First-principles data

schafarzikite-type zinc antimonite (ZnSb2O4) by DFT (r2SCAN) -> 300 K volume 15.75 Å^3/atom, theoretical density at a temperature of 300 K 5.62 g/cm^3, bulk modulus without zero-point or thermal effects 53 GPa, volumetric elastic modulus at 0 K 51 GPa, volumetric elastic modulus at 300 K 49 GPa, heat capacity at constant pressure (T = 300 K) 142.1 J/(mol K); vs observed: volume 15.28 Å³/atom (diffraction)
chalcopyrite zinc germanium dinitride (ZnGeN2) by DFT (r2SCAN) -> 300 K volume 11.42 Å^3/atom, theoretical density at a temperature of 300 K 6.03 g/cm^3, bulk modulus without zero-point or thermal effects 187 GPa, volumetric elastic modulus at 0 K 182 GPa, volumetric elastic modulus at 300 K 181 GPa, heat capacity at constant pressure (T = 300 K) 71.2 J/(mol K); vs observed: ZnGeN2 (Pna21): volume 11.40 Å³/atom (diffraction)
ordered Ga0.5Al0.5Sb [I-42d] by r²SCAN+rVV10 -> 300 K volume 29.00 Å^3/atom, theoretical density at a temperature of 300 K 4.87 g/cm^3, bulk modulus without zero-point or thermal effects 57 GPa, volumetric elastic modulus at 0 K 56 GPa, volumetric elastic modulus at 300 K 55 GPa, heat capacity at constant pressure (T = 300 K) 46.6 J/(mol K)
15R-ZnS [R3m] by DFT (r2SCAN) -> 300 K volume 19.75 Å^3/atom, theoretical density at a temperature of 300 K 4.10 g/cm^3, bulk modulus without zero-point or thermal effects 78 GPa, volumetric elastic modulus at 0 K 77 GPa, volumetric elastic modulus at 300 K 76 GPa, heat capacity at constant pressure (T = 300 K) 45.4 J/(mol K); vs observed: volume 19.85 Å³/atom (15-layer polytype, diffraction); ZnS (cubic, F-43m): bulk modulus 76.5 GPa (single crystal, 293 K, from single-crystal elastic constants); ZnS (phase not stated): density 4.09 g/cm³ (Irtran 2); ZnS (sphalerite, F-43m): heat capacity 46.02 J/(mol K) (298 K)
ordered Ga0.75Al0.25N [Pm] by DFT (r2SCAN) -> 300 K volume 11.22 Å^3/atom, theoretical density at a temperature of 300 K 5.40 g/cm^3, bulk modulus without zero-point or thermal effects 201 GPa, volumetric elastic modulus at 0 K 196 GPa, volumetric elastic modulus at 300 K 195 GPa, heat capacity at constant pressure (T = 300 K) 34.0 J/(mol K)
SrRu2P2 [I4/mmm] by DFT (r2SCAN) -> 300 K volume 18.59 Å^3/atom, theoretical density at a temperature of 300 K 6.28 g/cm^3, bulk modulus without zero-point or thermal effects 83 GPa, volumetric elastic modulus at 0 K 82 GPa, volumetric elastic modulus at 300 K 81 GPa, heat capacity at constant pressure (T = 300 K) 113.0 J/(mol K)
BaAl2O(BO3)2 [R32] by DFT (r2SCAN) -> 300 K volume 14.93 Å^3/atom, theoretical density at a temperature of 300 K 3.01 g/cm^3, bulk modulus without zero-point or thermal effects 97 GPa, volumetric elastic modulus at 0 K 94 GPa, volumetric elastic modulus at 300 K 95 GPa, heat capacity at constant pressure (T = 300 K) 188 J/(mol K)
Ba4Ta2O9 [P63/m] by DFT (r2SCAN) -> 300 K volume 17.86 Å^3/atom, theoretical density at a temperature of 300 K 6.54 g/cm^3, bulk modulus without zero-point or thermal effects 81 GPa, volumetric elastic modulus at 0 K 80 GPa, volumetric elastic modulus at 300 K 78 GPa, heat capacity at constant pressure (T = 300 K) 310 J/(mol K); vs observed: volume 17.83 Å³/atom (diffraction)
Ga3AlP4 [P-43m] by DFT (r2SCAN) -> 300 K volume 20.49 Å^3/atom, theoretical density at a temperature of 300 K 3.65 g/cm^3, bulk modulus without zero-point or thermal effects 88 GPa, volumetric elastic modulus at 0 K 87 GPa, volumetric elastic modulus at 300 K 86 GPa, heat capacity at constant pressure (T = 300 K) 172.0 J/(mol K)
In6WO12 [R-3] by DFT (r2SCAN) -> 300 K volume 12.44 Å^3/atom, theoretical density at a temperature of 300 K 7.48 g/cm^3, bulk modulus without zero-point or thermal effects 174 GPa, volumetric elastic modulus at 0 K 170 GPa, volumetric elastic modulus at 300 K 168 GPa, heat capacity at constant pressure (T = 300 K) 376 J/(mol K); vs observed: volume 12.19 Å³/atom (diffraction)
bismuth metasilicate (Bi2SiO5) [Cmc21] by DFT (r2SCAN) -> 300 K volume 14.08 Å^3/atom, theoretical density at a temperature of 300 K 7.75 g/cm^3, bulk modulus without zero-point or thermal effects 75 GPa, volumetric elastic modulus at 0 K 72 GPa, volumetric elastic modulus at 300 K 70 GPa, heat capacity at constant pressure (T = 300 K) 151.2 J/(mol K); vs observed: Bi2SiO5 (monoclinic ferroelectric, Cc): bulk modulus 69 GPa (300 K, high-pressure synchrotron powder XRD)
HP-clinoenstatite magnesium metasilicate (MgSiO3) by DFT (r2SCAN) -> 300 K volume 10.24 Å^3/atom, theoretical density at a temperature of 300 K 3.26 g/cm^3, bulk modulus without zero-point or thermal effects 111 GPa, volumetric elastic modulus at 0 K 103 GPa, volumetric elastic modulus at 300 K 96 GPa, heat capacity at constant pressure (T = 300 K) 81.5 J/(mol K); vs observed: bulk modulus 104 GPa (clinoenstatite HP-C2/c, high-pressure phase); MgSiO3 (Pbca): volume 10.39 Å³/atom (diffraction); MgSiO3 (enstatite, Pbca): heat capacity 81.38 J/(mol K) (298 K); MgSiO3 (phase not stated): density 3.19 g/cm³ (monoclinic)
X2-yttrium oxyorthosilicate (Y2SiO5) [C2/c] by DFT (r2SCAN) -> 300 K volume 13.53 Å^3/atom, theoretical density at a temperature of 300 K 4.39 g/cm^3, bulk modulus without zero-point or thermal effects 97 GPa, heat capacity at constant pressure (T = 300 K) 144.8 J/(mol K), specific heat capacity at 300 K 0.506 J/(g K); vs observed: volume 13.83 Å³/atom (diffraction), density 4.44 g/cm³ (monoclinic C2/c, single crystal), bulk modulus 108 GPa (X2, ceramic)
LiNbO3-type ZnSnO3 [R3c] by DFT (r2SCAN) -> 300 K volume 11.36 Å^3/atom, theoretical density at a temperature of 300 K 6.78 g/cm^3, bulk modulus without zero-point or thermal effects 193 GPa, volumetric elastic modulus at 0 K 188 GPa, volumetric elastic modulus at 300 K 185 GPa, heat capacity at constant pressure (T = 300 K) 98.5 J/(mol K)
Ca3Mo2O7 [Cc] by r²SCAN+U -> 300 K volume 12.84 Å^3/atom, theoretical density at a temperature of 300 K 4.57 g/cm^3, bulk modulus without zero-point or thermal effects 155 GPa, volumetric elastic modulus at 0 K 151 GPa, volumetric elastic modulus at 300 K 149 GPa, heat capacity at constant pressure (T = 300 K) 241 J/(mol K)
SrGe4O9 [P321] by DFT (r2SCAN) -> 300 K volume 12.85 Å^3/atom, theoretical density at a temperature of 300 K 4.82 g/cm^3, bulk modulus without zero-point or thermal effects 99 GPa, volumetric elastic modulus at 0 K 96 GPa, volumetric elastic modulus at 300 K 95 GPa, heat capacity at constant pressure (T = 300 K) 251 J/(mol K); vs observed: volume 12.60 Å³/atom (293 K, diffraction)